{"compound": "ScCr6GaGe5", "space_group": "Pm", "method": "DFT-r2SCAN", "quadrupole coupling size (Ga) [MHz]": 57.9, "highest NQR line (Ga) [MHz]": 29.2}
{"compound": "Rh₄InS₈", "space_group": "F4̄3m", "method": "DFT-r2SCAN", "remark": "metallic, and in good metals electrons carry most of the heat", "bulk over shear modulus": 3.58, "longitudinal sound speed [km/s]": 4.62, "transverse sound speed [km/s]": 2.08, "mean sound speed [km/s]": 2.35, "Debye temperature [K]": 259, "minimum lattice thermal conductivity [W/(m K)]": 0.67}
{"compound": "orthorhombic NiYO₃ perovskite", "system": "(100) surface, 11.0 Å thick", "method": "r2SCAN+rVV10", "work function [eV]": 5.69}
{"compound": "Nb₄O₅", "space_group": "P4₂/nmc", "system": "biaxial ε∥ = +1.2%, (100) plane", "method": "MS2", "density of states within about 0.4 eV of the Fermi level [states/eV per atom]": 0.326}
{"compound": "UNa₃Se₄", "space_group": "Cmmm", "method": "r2SCAN+rVV10", "electron effective mass [electron masses]": 7.20}
{"compound": "Pu₂PaNa₃Te₆", "space_group": "C2/m", "method": "r2SCAN+rVV10", "electrons per atom (filled shells, Pa 6d)": 2.5, "electrons per atom (filled shells, Pa 5f)": 1.9, "band centre from the Fermi level (filled shells, Pa 5f) [eV]": -1.09, "electrons per atom (filled shells, Pu 6d)": 1.9, "electrons per atom (filled shells, Pu 5f)": 5.5, "band centre from the Fermi level (filled shells, Pu 5f) [eV]": -0.91}
{"compound": "Hf₃C₂", "space_group": "P4/mbm", "method": "DFT-PBEsol", "volume [Å³ per atom]": 13.3}
{"compound": "spinel Co₂GeO₄", "method": "r2SCAN+U", "volume [Å³ per atom]": 10.3}
{"compound": "TiW2Mn", "space_group": "P4/nmm", "method": "DFT-r2SCAN", "nearest neighbours (Ti–Mn) [Å]": 2.60, "nearest neighbours (W–Mn) [Å]": 2.64, "nearest neighbours (W–W) [Å]": 2.69}
{"compound": "In₄Rh₃", "space_group": "R3̄m", "method": "DFT-r2SCAN", "states at the Fermi level per eV per atom of its element (Rh 4d)": 0.60, "states at the Fermi level per eV per atom of its element (In 5s)": 0.041, "states at the Fermi level per eV per atom of its element (In 5p)": 0.28}
{"compound": "AlWO₄", "space_group": "P2₁/c", "method": "DFT-PBEsol", "volume [Å³ per atom]": 10.1, "experimental value": "AlWO4 (C2/m): volume 9.78 Å³/atom (diffraction)"}
{"compound": "In₄ZnAu₃Ba₂", "space_group": "P4̄m2", "method": "DFT-r2SCAN", "plasma frequency [eV]": 4.59, "rms Fermi velocity [×10⁵ m/s]": 6.38, "resistivity times mean free path [×10⁻¹⁶ Ω m²]": 15.9, "lowest plasma frequency [eV]": 3.73, "highest plasma frequency [eV]": 4.97, "resistivity times mean free path along best axis [×10⁻¹⁶ Ω m²]": 12.8}
{"compound": "NiZnO₂", "space_group": "R3̄m", "method": "r2SCAN+U", "largest atomic moment [μB]": 1.69, "magnetisation [T]": 0.00, "lead of parallel spins over the best other order [meV per magnetic atom]": -6}
{"compound": "LaSrAsSe", "space_group": "R3m", "system": "point defect Hᵢ", "method": "DFT-HSE06", "transition level above valence band (+1/-1) [eV]": 1.21, "transition level below conduction band (+1/-1) [eV]": 0.15}
{"compound": "RbLu(SO4)2", "space_group": "P2/c", "system": "electrons", "method": "r2SCAN with spin–orbit coupling", "Seebeck coefficient at 300 K (doping 1e+18 per cm³) [μV/K]": -405, "Seebeck coefficient at 300 K (doping 1e+19 per cm³) [μV/K]": -214, "Seebeck coefficient at 300 K (doping 1e+20 per cm³) [μV/K]": -61}
{"compound": "SbBr₃", "space_group": "Pnma", "method": "r2SCAN+rVV10", "distance to the next valence band [eV]": 0.00}